CaPtSi$_{3}$ (calcium platinum silicide) (#107), neutral vacant Pt site (Va$_\text{Pt}$), Pt-rich conditions; r²SCAN; formation energy before relaxation 4.12 eV
Hf$_{8}$SbTe$_{7}$Se$_{32}$ (#12); LDA; total magnetic moment per atom 0.00 Bohr magnetons per atom
strontium niobium oxynitride (#46), holes; r2SCAN + SOC (remark: The undoped crystal's own electrons and holes change the coefficient by 10 μV/K or more up to 10¹⁹ per cm³ at 900 K, and the second set's often at heavier doping and lower temperature too. Those values hang on the gap, and on giving electrons and holes the same relaxation time. r2SCAN usually makes a gap too narrow. HSE06 gives these bands a gap of 1.37 eV); peak τ-scaled power factor σS²/τ at 300 K 19 ×10¹⁰ W/(m K² s); peak τ-scaled power factor σS²/τ at 600 K 36 ×10¹⁰ W/(m K² s); peak τ-scaled power factor σS²/τ at 900 K 51 ×10¹⁰ W/(m K² s)
Yb$_{2}$MgSi$_{2}$ (ytterbium magnesium silicide) (#127); r²SCAN; plasma energy ħω_p 2.09 eV; root mean square (RMS) electron velocity on the Fermi surface 1.52 ×10⁵ m/s; resistivity–mean free path product (ρλ) 21.5 ×10⁻¹⁶ Ω m²; min. plasma freq. 1.82 eV; maximum plasma energy ħω_p 2.54 eV; ρλ product along the best axis 14.0 ×10⁻¹⁶ Ω m²
Mg-Hf compound MgHf$_{2}$ (#139); r²SCAN; average Bader charge of Mg 1.22 e
CdNa$_{2}$GeF$_{8}$ (#65); r²SCAN; avg. Bader vol. (Na) 8.1 Å³; avg. Bader vol. (Cd) 16.2 Å³; avg. Bader vol. (Ge) 5.4 Å³; avg. Bader vol. (F) 15.7 Å³
Fe-Ni compound FeNi$_{7}$ (#225); r²SCAN (remark: without LO-TO splitting); highest Γ-point phonon frequency 308 cm^-1
Rb$_{2}$CaEuSb$_{2}$ (rubidium calcium europium antimonide) (#115); r2SCAN+rVV10; Eu-site μ$_{spin}$ magnitude (incl. SOC) 6.89 Bohr magnetons
Sr-Hg compound Sr$_{3}$Hg$_{2}$ (#127), (211) surface plane; r²SCAN; electron work function 2.76 eV
TiMoHfO$_{9}$ (titanium molybdenum hafnium oxide) (#99); HISS (remark: doubtful: the cell isn't fully relaxed); atomic volume 15.1 Å³ per atom
Sc$_{2}$SbN (#129); HSE06; calculated E$_{gap}$ 0.00 eV
InSb$_{2}$S$_{4}$Cl (#12), after r2SCAN+rVV10 structural relaxation; G0W0 and the Wannier-Mott model, for the lowest exciton, which may be dark or indirect (remark: with the binding by the Wannier–Mott model); calculated optical gap 2.30 eV; vs lab value: band gap = 1.8 eV (UV-vis diffuse reflectance)
Sr-Sn compound Sr$_{2}$Sn (#62); r²SCAN; specific isochoric heat capacity c$_{v}$ at T = 298 K 0.250 kJ/(kg K)
Cs$_{3}$SO$_{4}$F (#215); HLE16; calculated minimum direct band gap 6.877 eV
Sc$_{2}$N (scandium nitride) (#166); r²SCAN; bulk modulus 106 GPa
Sr-Ag compound Sr$_{2}$Ag$_{17}$ (#166); r²SCAN; reflectance at a wavelength of 450 nm 81 %; reflectance at a wavelength of 550 nm 87 %; reflectance at a wavelength of 633 nm 88 %; reflectance at a wavelength of 650 nm 89 %
CdIn2S4 (Fd-3m); HSE06; calculated E$_{gap}$ 2.24 eV; vs lab value: band gap = 2.35 eV (single crystal, room-temperature optical absorption)
Ba-Ag-Zn compound Ba$_{5}$AgZn$_{4}$ (#123); r²SCAN; ΔH$_{f}$ -0.16 eV atom⁻¹
Si$_{2}$N$_{2}$O (010) with a RbCl (100) overlayer; r2SCAN+rVV10; ideal work of separation 1.45 J/m^2; d$_{min}$ (film–substrate) 2.18 angstrom; interface dipole potential -1.63 eV
Ca$_{2}$Ir$_{3}$As$_{4}$ (calcium iridium arsenide) (#99); HSE06 (remark: doubtful); average DOS within approximately ±0.2 eV of the Fermi level 0.261 states/eV per atom
Ti$_{3}$Mn$_{2}$Si$_{3}$ (titanium manganese silicide) (#193); r²SCAN; shear modulus μ 88 GPa; E-modulus 221 GPa
GdZnIn (P63/mmc); r²SCAN; bulk modulus 68 GPa
Eu-Pt-Hg compound EuPt$_{4}$Hg (#216); r²SCAN; density of states at the Fermi level 0.87 per eV per atom
Sr$_{5}$W$_{3}$O$_{14}$ (strontium tungsten oxide) (#9); r²SCAN; E_above_hull 68 meV/atom; cohesive energy per atom 6.18 eV atom⁻¹; theoretical density 6.39 g cm⁻³; ΔH$_{f}$ (incl. SOC) -2.873 eV atom⁻¹
a-W$_{25}$O$_{75}$, substitutional As impurity at the W site (As$_\text{W}$); HSE06 (remark: this method failed its lab check; a learned potential made the glass; often metastable); site-to-site spread (1σ) of the (-1/-2) transition level above the valence band maximum 0.35 eV
Li$_{4}$V$_{2}$F$_{9}$ (lithium vanadium fluoride) (#165); r2SCAN+U; total magnetic moment per atom 0.33 Bohr magnetons per atom
CaBiFeB2O7 (Cmm2); r²SCAN; largest atom-resolved magnetic moment 3.70 Bohr magnetons; net magnetization 0.00 T; FM stabilisation energy against the most favourable competing order -21 meV per magnetic atom
amorphous Al80Si20 oxide; r2SCAN with HSE06's shift (remark: a learned potential made the glass); calculated Tauc gap energy E$_{T}$ 5.85 eV; RI at 633 nm 1.645
SnCuSeF (#129); r²SCAN; theoretical density 6.58 g cm⁻³
Zn2GaPN4 (I-4), interstitial N; r2SCAN with HSE06 band edges; zero-phonon line for electron capture in charge state +1 1.97 eV; relaxation energy for electron capture in charge state +1 0.91 eV; mean phonon energy ħω for electron capture at q = +1 76 meV; classical barrier for nonradiative electron capture in the +1 charge state 0.30 eV; PL peak position for radiative electron capture by the +1 charge state 1.05 eV; FWHM at 300 K of the luminescence from electron capture by a centre of charge +1 0.65 eV
VB2 (R-3m), on the lattice of WB2; r²SCAN; lowest q = 0 optical phonon frequency ν$_{opt}$ (minus sign if imaginary) 241.5 cm^-1
PtInTe (platinum indium telluride) (#29); r²SCAN; average Bader charge of Pt -0.82 e; average Bader charge of In 0.76 e; average Bader charge of Te 0.06 e